- Sr2ScTaO6 [C2/m]: r2SCAN volume 13.1 Å^3/atom
- Sc2TaC2 [C2/c], -3% biaxial strain in the (001) plane: HSE06 volume 13.8 Å^3/atom
- Mn₄Ni₉Cd₈ [P4/m, #83]: r2SCAN volume 16.2 Å^3/atom
- Ta₄MoSe₁₀ [R3m, #160]: r2SCAN+rVV10 volume 21.9 Å^3/atom
- VTiSi [P4/nmm]: PBEsol volume 14.0 Å^3/atom
- Ra₅Pb₂Te₄ [R3̄m, #166]: optB86b-vdW volume 44.5 Å^3/atom
- C₂₂H₂₈Cd₂Cl₂N₄O₆ [P1̄, #2]: r2SCAN+rVV10 volume 10.6 Å^3/atom
- B20 CrGe [P213], -1.5% uniaxial strain along [111]: SevenNet-l3i5 (machine-learned potential) volume 13.5 Å^3/atom
- AgInSn [Cm, #8]: PBEsol volume 22.5 Å^3/atom
- Ag₃TlHfS₄ [P4̄3m, #215]: HSE06 volume 27.8 Å^3/atom
- TaNb10 [C2/m]: PBEsol volume 17.5 Å^3/atom
- Y₂AgAu₄Al₃ [P4̄m2, #115]: r2SCAN volume 19.9 Å^3/atom
- Pd₃InAs₃ [Pmn2₁, #31]: r2SCAN+rVV10 volume 18.4 Å^3/atom
- ZrNiH [Cmcm]: r2SCAN volume 11.4 Å^3/atom; vs observed: volume = 11.76 Å³/atom (diffraction)
- Ba₈Rh₃Au₂ [C2/m, #12]: r2SCAN volume 40.6 Å^3/atom
- Ag2In [C2/c]: r2SCAN volume 18.9 Å^3/atom
- Y₃NiN [Cmcm, #63]: r2SCAN volume 20.0 Å^3/atom
- beta-PbO2 [P42/mnm], +0.75% uniaxial strain along [100]: LDA (remark: doubtful: the cells may differ in a second way, such as a distortion that only some of them made, so their differences needn't come from the stated change) volume 14.0 Å^3/atom; vs observed: unstrained PbO2 (P42/mnm): volume = 13.88 Å³/atom (diffraction)
- In₂SnBi₂ [C2/m, #12]: PBEsol volume 28.3 Å^3/atom
- B₄SbAs₃ [P4̄3m, #215]: r2SCAN volume 14.8 Å^3/atom
- Sr₂GaO₄ [I4/mmm, #139]: rMS-RPBEl volume 14.2 Å^3/atom
- Mg₂ReN₃ [P1̄, #2], spin polarisation off: r2SCAN volume 9.8 Å^3/atom
- Ta₃Fe₇NiPt [P3m1, #156]: r2SCAN volume 13.1 Å^3/atom
- Sc6YN7 [I4/mmm]: HSE06 volume 11.8 Å^3/atom
- ytterbium orthotantalate (YbTaO₄) [I4₁/amd, #141]: HSE06 volume 14.0 Å^3/atom; vs observed: YbTaO4 (P2/c): volume = 11.96 Å³/atom (diffraction)
- Ga₆NP₅ [P3m1, #156]: r2SCAN volume 18.7 Å^3/atom
- C6H12O6Re2S2 [P-1]: LDA volume 10.2 Å^3/atom; vs observed: volume = 11.32 Å³/atom (173 K, diffraction)
- YAlTe₂ [Pm, #6]: r2SCAN+rVV10 volume 26.5 Å^3/atom
- Ba₄SbTe₂Br [I4/mmm, #139]: PET-OMAD-S+D3(BJ) (machine-learned potential) volume 39.5 Å^3/atom
- A15 Mo3Al [Pm-3n], +0.75% biaxial strain in the (111) plane: PBEsol volume 15.0 Å^3/atom
- Al₄C₂.₂₅Si₀.₇₅ [R3̄m, #166], randomly substituted solid solution: r2SCAN (remark: The cell didn't keep the structure that is given, since its atoms moved up to 1.3 Å from their sites, so its values are those of a distorted form) volume 13.5 Å^3/atom
- SrNi₂F₈ [C2, #5]: r2SCAN+U volume 12.8 Å^3/atom